[r²SCAN + SOC] LaGeBO5 in P31: SOC-induced valence-band spin splitting = 2 meV, conduction band spin-splitting energy = 0.00 meV
[rVV10] Sn4SSe3 in Pm: calculated energy gap = 0.64 eV [experimental value: Sn4SSe3 (alloy, Pnma): band gap = 0.99 eV (77 K)]
[r2SCAN] Nb2Ge in Pnma: total magnetic moment per atom = 0.00 μB/atom
[vdW-DF3-opt2] PdRe2O8 in Aea2: V/N = 15.5 Å3/atom
[r2SCAN] Zr5S2 in C2/c: total magnetic moment per atom = 0.00 μB/atom
[r2SCAN] Ba2Pt3RhO12 in R-3m: O 2p PDOS per atom integrated over occupied states = 4.9, DOS-weighted average of E − E_F over occupied O 2p states = -3.32 eV
[HSE06] ZrTi2CuO in I4/mcm, constrained to the ZrTi2PdO lattice: calculated energy gap = 0.00 eV
[PET-OMat-S (machine-learned potential)] TlHBr2 in I4/mcm: elastic stiffness constant C44 = 4.75 GPa, Hill-averaged Poisson ratio = 0.311, polycrystalline longitudinal sound velocity = 2.042 km s⁻¹, polycrystalline transverse sound velocity = 1.070 km s⁻¹, Debye temperature Θ_D from the average sound velocity = 115.0 K
[r²SCAN+rVV10] Ba2AgSb in Fm-3m: electron effective mass m* = 0.20 m0
[harmonic phonons in HSE06 (as a correction to r²SCAN's)] Zn2SnSiN4 in I-4, element: Sn: lowest HSE06 optical phonon frequency at Γ (negative if imaginary) = 167 1/cm, highest Γ-point phonon frequency without LO-TO splitting (HSE06) = 813 1/cm, HSE06-calculated lowest vibrational frequency among modes that double the unit cell (negative for an unstable mode) = 109 1/cm, frequency of the most unstable phonon mode in HSE06 (negative, or 0 if all modes are stable) = 0 1/cm, maximum phonon frequency (HSE06) = 891 1/cm, ⟨ω_ph⟩ (HSE06) = 434 1/cm
[r2SCAN] Sc4Rh2Ag in R-3m: single-crystal elastic constant C11 = 144 GPa, single-crystal elastic constant C12 = 84.5 GPa, single-crystal elastic constant C13 = 85.9 GPa, single-crystal elastic constant C33 = 141 GPa, single-crystal elastic constant C44 = 45.7 GPa, single-crystal elastic constant C14 = 15.0 GPa
[r²SCAN+rVV10] NaSmSe2 in R-3m, evaluated at temperature T = 300 K: wavenumber below which vibrational modes carry 50% of the heat current = 67 1/cm, wavenumber below which vibrational modes carry 90% of the heat current = 136 1/cm